formula  symmetry  system  lab value  method  remark  result
cubic HLiPd2  Fd-3m, cubic  -  -  GGA-PBEsol  -  lowest Γ-point phonon frequency excluding acoustic modes (imaginary reported as negative) -38.56 cm⁻¹
LiInP2O7  P21  -  -  r²SCAN  -  elastic modulus c11 115 GPa; elastic modulus c12 39.3 GPa; elastic modulus c13 46.7 GPa; elastic modulus c22 112 GPa; elastic modulus c23 50.0 GPa; elastic modulus c33 117 GPa
CaNb2O4  Pbcm  S on O's site, site 4d at 0.49 0.64 0.25  -  HSE  -  transition level ε(1-/0) measured from the VBM 1.88 eV; transition level ε(1-/0) measured down from the CBM 0.20 eV
orthorhombic CuNaS3Zr  Cmcm, orthorhombic  -  -  r2SCAN shifted to the HSE06 gap  -  theoretical E_onset − E_g 0.05 eV; photon energy at which the direct absorption coefficient reaches 10 μm⁻¹ 2.57 eV; direct optical absorption coefficient α at λ = 589 nm 3.8 per μm; ideal PCE at 0.5 μm absorber thickness (direct transitions only) 29.9 %
orthorhombic DyMnSi  Pnma, orthorhombic  -  -  r²SCAN  -  average Bader volume of Dy 17.0 Å^3; average Bader volume of Mn 15.7 Å^3; average Bader volume of Si 24.1 Å^3
cubic Br6Cs2HgTe  Fm-3m, cubic  -  -  r2SCAN+rVV10  -  dip position in the reflection spectrum 520 nm; reflectivity at the bottom of the spectral dip 5 %
ZrTiCo2  P42/mmc  -  -  PET-OMat-S (machine-learned potential)  -  formation energy from the elements -0.32 eV/atom
θ-Al2Cu  -  -  -  revTPSS  -  magnetic moment per atom 0.00 μB/atom
orthorhombic AgGa3Ti2  Imm2, orthorhombic  -  -  r²SCAN  -  ρλ product along the least favorable axis 50.5 ×10⁻¹⁶ Ω m²
BaTiS3  P21/m  -  BaTiS3 (quasi-1D hexagonal, P63cm): band gap 0.35 eV (polarised infrared transmission)  r2SCAN+rVV10  -  theoretical energy band gap 1.18 eV
cubic IrY2Zn  Fm-3m, cubic  -  -  r²SCAN  -  average Bader volume of Y 15.2 Å^3; average Bader volume of Ir 32.0 Å^3; average Bader volume of Zn 21.3 Å^3
hexagonal Al3CuGe2Mg3  P-62m, hexagonal  -  -  revTPSS  -  formation energy from the elements -0.20 eV/atom
orthorhombic Au2Sc3Zn2  Cmmm, orthorhombic  -  -  r²SCAN  -  bulk modulus K 99 GPa
orthorhombic ErMn2O5  Pbam, orthorhombic  for T = 600 K  -  r2SCAN+U  -  50% thermal conductivity accumulation frequency at 100 nm grain size 77 cm⁻¹; 90% thermal conductivity accumulation frequency at 100 nm grain size 312 cm⁻¹
Zr(AsO4)F  C2/m  (110) surface, ending in F over O  -  r²SCAN  -  energy of filled surface states above the top of the valence band 0.16 eV; directionally averaged tensile surface stress 0.2 N/m
Mg3H5F  P2/m  -  -  r²SCAN  -  formation energy relative to the convex hull 11 meV per atom; cohesion energy 2.81 eV/atom; density 1.75 g/cm3
trigonal CoO2Se2Sr2Zn  P3m1, trigonal  -0.5% uniaxial strain parallel to [11-20]  -  r²SCAN  not the ground state; without LO-TO splitting  ω_max(Γ) 630 cm⁻¹
orthorhombic MgO4Y2  Cmcm, orthorhombic  -  -  GGA-PBEsol  -  electron effective mass 0.95 m_e
CaNiRuGe2  I-4m2  (100) surface, 6.0 Å film  -  MACE-MPA-0 (machine-learned potential)  -  surface energy 1.34 J m⁻²
orthorhombic Mn3Sn2  Pnma, orthorhombic  -  -  r²SCAN  -  absolute local spin moment on Sn including SOC 0.14 μ_B; total spin magnetic moment with spin-orbit coupling 10.60 μB per formula unit
Mg4HgS5  R3m  -  -  r²SCAN  -  frequency of the highest polar LO mode 422 cm⁻¹
monoclinic Cl8Fe2Tc  C2/m, monoclinic  -  -  r2SCAN+U+rVV10  -  AFM ordering temperature (T_N) 69 K; mean-field estimate of the ordering temperature 185 K; Weiss temperature -12 K; spin wave (SW) bandwidth W_SW 49 meV; maximum spin-wave velocity 7.2 km/s; min. magnon speed 2.0 km/s
Ca2CuAu4Ge3  P-4m2  -  -  r²SCAN  -  volume 20.0 Å3/atom
triclinic O7V3Zn  P-1, triclinic  Zn 2p3/2 core level  -  HSE  -  binding energy relative to the valence band maximum 1017.06 eV
Si29.6Y5.1Al1.8O51.4N12.1 glass  -  -  -  r2SCAN+rVV10  a learned potential made the glass  minimum thermal conductivity κ_min at room temperature from the Cahill model 1.2 W/mK; Cahill–Pohl κ_min in the high-temperature limit 1.4 W/mK; longitudinal elastic wave speed 6.47 km/s; transverse elastic wave velocity 3.68 km/s
monoclinic Mo2O9SbTm  C2/c, monoclinic  -  -  r²SCAN  4f levels left out  formation energy relative to the convex hull 0.0 meV per atom; density 5.28 g/cm3; formation energy with SOC -2.394 eV/atom
Ni8RhIr2  C2/m  -  -  r²SCAN  -  shortest Ni–Ni bond length 2.47 Å; shortest Ni–Ir distance 2.50 Å; shortest Ni–Rh distance 2.53 Å
tetragonal Ca2CuGa3Pd4  P-4m2, tetragonal  -  -  r²SCAN  -  theoretical energy band gap 0.00 eV
cubic AgI(110)/tetragonal HfSiO4(101) stack  -  -  -  r2SCAN+rVV10  -  work of interfacial separation 0.596 J m⁻²; shortest interfacial contact distance 2.34 Å; interface dipole (ID) 0.753 eV
orthorhombic CaO3Sr2  Fddd, orthorhombic  electrons  -  HSE06 with spin–orbit coupling  -  Seebeck coefficient (1e+18 cm⁻³ doping, 600 K) -608 uV/K; Seebeck coefficient (1e+19 cm⁻³ doping, 600 K) -411 uV/K; Seebeck coefficient (1e+20 cm⁻³ doping, 600 K) -219 uV/K; Seebeck coefficient (1e+21 cm⁻³ doping, 600 K) -67 uV/K
211 MAX phase AlCTa2  -  -  -  GGA-PBEsol  -  DOS within ~0.2 eV of E_F 0.343 states/eV per atom
alpha-INZr  Pmmn, orthorhombic  -  -  r2SCAN+rVV10  -  Zr 4d electron count per atom (filled states) 2.1; Zr 4d-band center vs. VBM (occupied states) -3.24 eV; N 2p electron count per atom (filled states) 4.1; N 2p-band center vs. VBM (occupied states) -2.90 eV; I 5p electron count per atom (filled states) 5.3; I 5p-band center vs. VBM (occupied states) -1.88 eV